DFT results

formula, symmetry, system, functional, remark, result, expt.
In2S3, P3112, -, r²SCAN, -, E_form -0.73 eV atom⁻¹, In2S3 (I41/amd): formation enthalpy = -355.6 kJ/mol (298 K)
LaFeP2, "P4/nmm, #129", -, r²SCAN, -, La-5d N(EF) per eV per La atom 0.46; La-4f N(EF) per eV per La atom 0.097; Fe-3d N(EF) per eV per Fe atom 0.76; P-3p N(EF) per eV per P atom 0.16, -
Ba8AgGe2, C2/m, -, r²SCAN, -, E_form -0.35 eV atom⁻¹, -
Tl3Ba2NpS6, "C2/m, #12", -, r2SCAN+rVV10, -, shortest Np–S distance 2.60 Å; shortest Tl–S distance 3.03 Å; shortest Ba–S distance 3.11 Å, -
Sr2AuAl4Si3, P-4m2, -, r²SCAN, -, ρλ product along the least favorable axis 182 ×10⁻¹⁶ Ω m², -
CuSe2(010) deposited on InF3(01-12), -, -, r2SCAN+rVV10, this method failed a lab check: work of separation, interfacial work of separation 0.508 J m-2, -
C7H4AgNO2S2, "P2_1/c, #14", -, r2SCAN+rVV10, -, elastic tensor component C46 4.3 GPa, -
MgAg2GeTe4, "P1, #1", -, r²SCAN, -, mean atomic volume 31.9 Å3/atom, -
C18H14ClN3O3, "P-1, #2", -, r2SCAN+rVV10, -, average partial charge on carbon by Bader partitioning 0.25 e; average partial charge on hydrogen by Bader partitioning 0.25 e; average partial charge on oxygen by Bader partitioning -1.24 e; average partial charge on nitrogen by Bader partitioning -1.34 e; average partial charge on chlorine by Bader partitioning -0.25 e, -
YAu3Al3, "P2_1/m, #11", -, r²SCAN, -, computed band gap Eg 0.00 eV, -
VIr3, Pm-3m, at 300 K, r²SCAN, -, median phonon MFP for thermal transport 14 nm; median group velocity of heat-carrying phonons 2.1 km s⁻¹; median τ of heat-carrying phonons 7.5 ps, -
zinc-blende magnesium selenide, -, -, r²SCAN, -, computed band gap Eg 3.33 eV, "band gap = 4.05 eV (zinc blende, 300 K)"
GaHfSbO6, "P4_2nm, #102", -, r²SCAN, signs depend on the cell's orientation, electronic EO coefficient r33^el -0.15 pm/V; electronic EO coefficient r51^el 0.00 pm/V; electronic EO coefficient r13^el 0.00 pm/V, -
ordered PbZr0.75Ti0.25O3, "Pm, #6", -, r²SCAN, without LO-TO splitting, highest phonon wavenumber at q = 0 (without LO–TO splitting) 774 cm^-1, -
RbAg2PS4, "I-42m, #121", -, HSE06, -, computed band gap Eg 2.27 eV, -
YSe2, Immm, -, r2SCAN+rVV10, -, hydrostatic pressure coefficient of the energy gap -92.8 meV/GPa; computed ∂Eg/∂(ln V) 5.15 eV; computed slope of the minimum direct gap vs. ln(V/V0) 5.25 eV; bulk modulus 55.5 GPa, -
C7H4N2O2S2, "P2_1/c, #14", -, r2SCAN+rVV10, -, n-type DOS effective mass 8.4 m_0; effective density of states at the conduction band edge at 300 K 6.1e+20 per cm³; energy offset of the second conduction band from the first 0.00 eV; valence-band hole effective mass 21 m_0; valence-band density-of-states effective mass 14 m_0; hole effective density of states (Nv) at 300 K 1.4e+21 per cm³, -
K2CeNpTe4, "P2/m, #10", -, r2SCAN+rVV10 shifted to the HSE06 gap, -, computed optical absorption onset relative to Eg 0.35 eV; direct absorption onset at α = 10 μm⁻¹ 2.88 eV; α at 589 nm (direct transitions only) 0.11 per μm; ideal solar cell efficiency for a 0.5 μm thick absorber with direct absorption only 15.1 %, -
SrHfPt, P4/nmm, -, r²SCAN, -, ρλ product along the least favorable axis 92.3 ×10⁻¹⁶ Ω m², -
PtZn3, "Pmmn, #59", -, PBEsol, -, Debye temperature from elastic wave velocities 281.5 K, -
Pb2TiO4, Pnma, holes, r2SCAN+SOC, -, (PF/τ)_max (300 K) 10 ×10¹⁰ W/(m K² s); (PF/τ)_max (600 K) 21 ×10¹⁰ W/(m K² s); (PF/τ)_max (900 K) 31 ×10¹⁰ W/(m K² s), -
K4AgPu3O12, "C2/m, #12", -, r2SCAN+U, -, mean atomic volume 15.6 Å3/atom, -
Sr2Ag5In5, "Pmmm, #47", -, r²SCAN, -, nearest-neighbour Ag–Ag distance 2.87 Å; shortest Ag–In distance 2.88 Å; shortest Sr–Ag distance 3.43 Å, -
HfCoZnAl, "F-43m, #216", -, r²SCAN, -, ε2 at 0.5 eV excluding the intraband (Drude) term 42; ε2 at 0.75 eV excluding the intraband (Drude) term 21; ε2 at 1 eV excluding the intraband (Drude) term 24; ε2 at 1.25 eV excluding the intraband (Drude) term 41; ε2 at 1.5 eV excluding the intraband (Drude) term 37; ε2 at 2 eV excluding the intraband (Drude) term 20, -
beta-Li3TaO4, C2/c, Ti on Ta's site, HSE06, further charges may be stable, (+1/−1) level relative to the valence band maximum 1.25 eV; (+1/−1) level's depth below the conduction band minimum 4.96 eV; (−1/−2) level relative to the valence band maximum 5.55 eV; (−1/−2) level's depth below the conduction band minimum 0.66 eV, -
Cu2HgGeSe3S, Cm, -, r2SCAN+SOC, "The undoped crystal's own electrons and holes change the coefficient by 10 μV/K or more up to 10¹⁹ per cm³ at 300 K, up to 10²⁰ at 600 K and up to 10²⁰ at 900 K, and the second set's often at heavier doping and lower temperature too. Those values, of which some even have their sign reversed, hang on the gap, and on giving electrons and holes the same relaxation time. r2SCAN usually makes a gap too narrow. HSE06 gives these bands a gap of 0.58 eV", S_undoped(300 K) with DOS scattering -79 μV/K; S_undoped(600 K) with DOS scattering -49 μV/K; S_undoped(900 K) with DOS scattering -34 μV/K, -
Ca2ZrNbN4, "P2/m, #10", -, r²SCAN, -, unscreened Drude plasma energy 4.06 eV; unscreened plasma energy (minimum over polarisation directions) 3.69 eV; lowest plasmon energy 1.53 eV; extent of the optically clear region above the plasmon energy 0.78 eV; solar-weighted absorptance of an optically thick sample 62 %; visible light transmittance of a 10 nm film 78 %, -
Sr5Rh2, "C2/c, #15", -, r²SCAN, -, average partial charge on strontium by Bader partitioning 1.03 e; average partial charge on rhodium by Bader partitioning -2.58 e, -
SiGe2P3, P-1, -, r2SCAN+D3(BJ), -, Γ-point frequency of the computational cell's topmost phonon branch 488.2 cm^-1; ΔE_mix vs. R-3m SiP and R-3m GeP 1.000 meV per atom, -
Au2PdAl, Cmcm, -, r²SCAN, -, EFG tensor eigenvalue Vzz for Pd 6.15 ×10²¹ V/m²; EFG asymmetry (Pd) 0.55; Pd quadrupolar coupling magnitude 98.2 MHz; highest zero-field quadrupole resonance frequency of the Pd nuclei 27.9 MHz; EFG tensor eigenvalue Vzz for Al -1.59 ×10²¹ V/m²; EFG asymmetry (Al) 0.02, -
Cu2HgSnTe4, I-42m, +1.5% biaxial strain in the (001) plane, r²SCAN, -, a-axis length 6.352 Å; lattice parameter c 12.14 Å; crystallographic density Dx 6.487 g/cc; mean nearest-neighbour distance 2.656 Å; shortest bond length from Sn to its first coordination sphere 2.816 Å; longest Sn bond length in the first coordination shell 2.816 Å, "unstrained Cu2HgSnTe4 (tetragonal, I-42m): density = 6.81 g/cm³ (calculated from lattice parameters, X-ray diffraction); unstrained Cu2HgSnTe4 (I-42m): a = 6.19 Å"
glassy La0.48Al0.23Si0.19Hf0.1O1.645, -, -, r2SCAN+rVV10, a learned potential made the glass, dens. 5.437 g/cc; Young's modulus (Y) 95.628 GPa; mean cation coordination number 5.771; avg. bond length 2.224 Å; energy of formation -3.528 eV atom⁻¹, -